Computed values

According to r2SCAN+rVV10, CaSn4Te5 in Immm has a m<sub>e</sub>* (DOS) of 0.62 m_0, a N<sub>C</sub> (300 K) of 1.2e+19 cm⁻³, a CB1–CB2 separation of 0.00 eV, an effective mass (holes) of 0.090 m_0, a hole density-of-states effective mass of 0.14 m_0 and a N<sub>v</sub> at 300 K of 1.4e+18 cm⁻³.
According to DFT-r2SCAN, Ta<sub>2</sub>Pt<sub>9</sub>Al in P4/mmm has a D(E<sub>F</sub>) with spin-orbit interaction of 0.47 per eV per atom and a SOC-corrected cohesive energy of 6.10 eV atom⁻¹.
At the rVV10 level, Ti<sub>2</sub>Sn<sub>3</sub>Se<sub>10</sub> in C2/m shows a V/N of 25.4 A^3/atom.
At the r2SCAN+rVV10 level, a film of NaCl (100) on Ca<sub>2</sub>PI (10-14) shows a separation work of 0.302 J/m^2, a shortest film–substrate distance of 2.94 Å and an interface dipole Δ of -0.667 eV.
According to DFT-r2SCAN, CaCr<sub>2</sub>Al<sub>20</sub> in Fd-3m has an average atomic basin volume of calcium from Bader analysis of 13.0 Å³, an average atomic basin volume of chromium from Bader analysis of 18.8 Å³ and an average atomic basin volume of aluminum from Bader analysis of 16.1 Å³.
At the HISS level, MgLa<sub>2</sub>TiO<sub>6</sub> in C2/m (+2.4% uniaxial strain along [001]) shows a theoretical direct gap E<sub>g</sub>,dir of 5.661 eV.
At the DFT-PBEsol level, the wurtzite mercury selenide(10-10) surface shows a surface energy γ of 0.17 J/m^2.
At the DFT-r2SCAN level, NbW<sub>6</sub>Al in P4/mmm (+2.4% biaxial strain in the (001) plane, other dimensions held) shows a theoretical energy band gap of 0.00 eV.
According to DFT-r2SCAN, La<sub>3</sub>Au<sub>2</sub>Ge<sub>2</sub> in C2/m has an interband ε<sub>2</sub> at 0.5 eV of 45, an interband ε<sub>2</sub> at 0.75 eV of 32, an interband ε<sub>2</sub> at 1 eV of 21, an interband ε<sub>2</sub> at 1.25 eV of 19, an interband ε<sub>2</sub> at 1.5 eV of 17 and an interband ε<sub>2</sub> at 2 eV of 17.
At the DFT-r2SCAN level, ScPd<sub>5</sub>Sn in P4/mmm shows a V/N of 17.1 A^3/atom.
At the DFT (LDA) level, CaF2-type iron disilicide (+0.5% biaxial strain in the (111) plane) shows a V/N of 12.4 A^3/atom. In the lab, unstrained FeSi2 (P4/mmm) shows a volume of 12.88 Å³/atom (diffraction).
According to HSE06+D3(BJ), LaH<sub>2</sub>I in R-3m (+3% shear strain between [11-20] and [1-100]) (remark: without LO-TO splitting) has a highest phonon wavenumber at q = 0 (without LO–TO splitting) of 1121 cm⁻¹.
According to DFT-PBEsol, Au<sub>4</sub>In<sub>7</sub>Cu in P-43m has a V/N of 22.3 A^3/atom.
At the r2SCAN+D3(BJ) level, carbon subsulfide (C<sub>3</sub>S<sub>2</sub>) in Cmce (at 0.5 GPa) (remark: without LO-TO splitting) shows a highest phonon wavenumber at q = 0 (without LO–TO splitting) of 2198 cm⁻¹.
At the a learned potential, harmonic, on a structure that the potential relaxed and DFT didn't level, Na<sub>5</sub>Mn<sub>2</sub>AlF<sub>12</sub> in P2<sub>1</sub>/c shows a frequency of the softest zone-centre optic mode with a machine-learning interatomic potential (negative when imaginary) of 54 cm⁻¹, an ω<sub>max</sub>(Γ) (MLIP, no LO-TO splitting) of 639 cm⁻¹, a phonon ω<sub>min</sub> over cell-doubling q (ML potential, < 0 if imaginary) of 42 cm⁻¹, a highest phonon frequency from a machine-learned interatomic potential of 664 cm⁻¹, an upper edge divided by lower edge of the lowest-frequency gap in the phonon spectrum computed with a machine-learning force field (1 without a gap) of 1.08 and an E<sub>ZP</sub> (ML potential) of 48.6 meV/atom.
According to DFT-PBEsol, Ti<sub>3</sub>VRu<sub>2</sub>Si<sub>4</sub> in Amm2 (+3% uniaxial strain along [010]) has a density of states within about 0.2 eV of the Fermi energy of 0.838 states/eV per atom, a highest spin magnetic moment among all atomic sites of 0.000 μ_B, a strain-induced change in total energy of 10.33 meV/atom and a σ (uniaxial, tension positive) of 7.425 GPa.